* rock-salt SrSe in Fm-3m: PBE volume 31 Å³ per atom; vs experiment: volume 30.23 Å³/atom (diffraction)
* hexagonal ReB₂ in No. 194: PBEsol bulk modulus 362 GPa; vs experiment: bulk modulus 383 GPa (hexagonal ReB2 type, 295 K, resonant ultrasound spectroscopy)
* CuMnF₄ in No. 14: r2SCAN+U density 4.38 g/cm³, energy above competing phases -7 meV/atom
* BaF2 in P-62m: HSE06 calculated band gap 8.4 eV; vs experiment: BaF2 (Fm-3m): band gap 10.6 eV (probably a direct gap, at 298 K, by two-photon absorption)
* Tl₈Si₃Te₄Se₆ in No. 5, (11-1) face: r2SCAN+rVV10 surface semilocal ionisation energy 4.70 eV, surface semilocal electron affinity 3.42 eV
* AgCuWSe4 in I222: r2SCAN+D4 holes' least distance to the next band, among the states near their edge 0.11 eV, hole mass in the lightest direction 0.59 mₑ, hole mass in the heaviest direction 45.21 mₑ, holes' distance to the next band at their edge 0.15 eV, ratio of the heaviest to the lightest hole mass within the layers 1.6, hole mass in the lightest direction within the layers 0.59 mₑ
* HfOS in No. 166, temperature: 300, doping: 20: r²SCAN conductivity mass with 10²⁰ electrons per cm³ at 300 K 1.67 mₑ, complexity factor with 10²⁰ electrons per cm³ at 300 K 3.7, peak power factor with electrons at 300 K for 10 fs along the best axis 25.4 μW/(cm K²), conductivity mass with 10²⁰ holes per cm³ at 300 K 1.84 mₑ, complexity factor with 10²⁰ holes per cm³ at 300 K 1.9, peak power factor with holes at 300 K for 10 fs along the best axis 17.9 μW/(cm K²)
* SrCaCu in P21/m: r²SCAN formation energy 0.1 eV per atom
* Ag₃Ni₂F₇ in No. 12: r2SCAN+U magnetic moment 0.0 μB per atom
* Mg₅Be₃B₁₂ in No. 166: PBE density 2.52 g/cm³, cohesive energy 4.73 eV/atom, states at Fermi level 0.17 per eV per atom
* wurtzite ZnO in P63mc: WC lowest optical phonon at the zone centre (negative if imaginary) 53.97 cm⁻¹
* BaCa2F6 in Immm: HSE06 static dielectric constant 9
* RbSn₂Cl₅ in No. 140: r2SCAN+rVV10 volume 28 Å³ per atom
* RhAl₃ in No. 221: LDA volume 14 Å³ per atom
* SrCa₂Pt in No. 63: r²SCAN density 4.56 g/cm³, energy above competing phases 32 meV/atom, cohesive energy 3.52 eV/atom, states at Fermi level 0.43 per eV per atom
* Ag₃SCl in No. 146: r2SCAN+rVV10 formation energy -0.3 eV per atom